First-principles data

GGA-PBEsol run on D022 titanium trialuminide, +0.8% uniaxial strain along [001] finished: ρ(300 K) = 10 μΩ cm; vs measured: TiAl3 (I4/mmm): resistivity 20 μΩ cm (film, approximate value)
GGA-PBEsol run on AlB2-type yttrium diboride (space group P6/mmm, hexagonal), -0.75% biaxial strain in the (10-10) plane finished: ρ(300 K) = 13 μΩ cm; vs measured: unstrained YB2 (P6/mmm): resistivity 39 μΩ cm (300 K)